Q: What does DFT-r2SCAN give for Ag2NiF4 (space group Pbam)?
A: The max. atomic moment is 1.70 μ_B, the net magnetization is 0.00 T and the min(E_non-FM) − EFM is -1 meV per magnetic atom.

Task: estimate the r2SCAN+rVV10 result for C6H8CdN10O4 (space group C2/c).
Answer: bulk/shear modulus ratio 2.81, longitudinal sound velocity 3.78 km s⁻¹, transverse speed of sound 1.86 km s⁻¹, average sound velocity 2.08 km s⁻¹, θD 286 K and minimum phonon thermal conductivity 0.89 W/m·K

Q: What does r2SCAN with HSE06 band edges give for the Ta(Ti) defect in barium titanium fluoride (BaTiF₆) (space group R3̄m) (in the growth that favours it most) (remark: further charges may be stable; Its formation energy is below zero at every Fermi level, so either the crystal takes up this defect in bulk, or a competing phase that would limit it isn't listed)?
A: The midgap formation energy is -1.91 eV.

Q: What does r2SCAN+DMFT at 600 K with a fixed double counting give for Fe2Ru2CuGa7 (space group C2) (double counting: fixed, bands: r2scan, kelvin: 600)?
A: The proportion of states on the magnetic ions at the poorer edge of the DMFT band gap, defined as 0 if the gap is absent or set by a broad band is 0.00 %.

Task: estimate the r2SCAN+rVV10 result for rubidium potassium indium iodide (Rb₃KIn₂I₆) (space group C2/m).
Answer: In quadrupolar coupling magnitude 8.14 MHz and max. NQR freq. (In) 1.36 MHz

Q: What does r2SCAN+rVV10 give for CrRbP₂Se₅S₂ (space group C2)?
A: The first-neighbor distance r(P–S) is 2.02 Å, the first-neighbor distance r(P–Se) is 2.19 Å, the first-neighbor distance r(Cr–S) is 2.44 Å and the first-neighbor distance r(Rb–S) is 3.50 Å.

Q: What does r2SCAN+rVV10 with HSE06 band edges give for the Cr(Pt) defect in rubidium platinum sulfide (Rb₂Pt₃S₄) (space group Fmmm) (site 8e at 0.25 0.25 0) (remark: further charges may be stable)?
A: The no. of unpaired electrons for defect charge +1 is 3 and the no. of unpaired electrons for defect charge 0 is 4.

Q: What does TPSS give for Tl₂H₂I₃Br (space group Fmm2)?
A: The cell volume per atom is 34.0 Å³ per atom.

Task: estimate the G₀W₀@r2SCAN result for melilite-type MgSr₂Si₂O₇ (on the r2SCAN structure).
Answer: calculated band gap 7.73 eV
Experiment gives it an optical gap of 7.29 eV (powder, 10 K, host exciton peak in synchrotron VUV excitation spectrum).

Q: What does DFT-r2SCAN give for the Ba-Ca-Cu compound BaCa₂Cu (space group Cmcm)?
A: The per-atom electron population of the occupied Ba(5p) states is 6.0, the occupied Ba 5p band center relative to the Fermi level is -14.30 eV, the per-atom electron population of the occupied Cu(3d) states is 9.9 and the occupied Cu 3d band center relative to the Fermi level is -2.86 eV.

Task: estimate the r2SCAN+U result for fresnoite-type VBa₂Si₂O₈.
Answer: per-atom electron population of the occupied O(2p) states 5.1 and occupied O 2p band centre relative to the VBM -3.88 eV

Task: estimate the DFT-r2SCAN result for the neutral V(O) defect in Ga₂GeO₄ (space group Ama2) (site 4a at 0 0 0.11, O-rich).
Answer: ΔEf 3.26 eV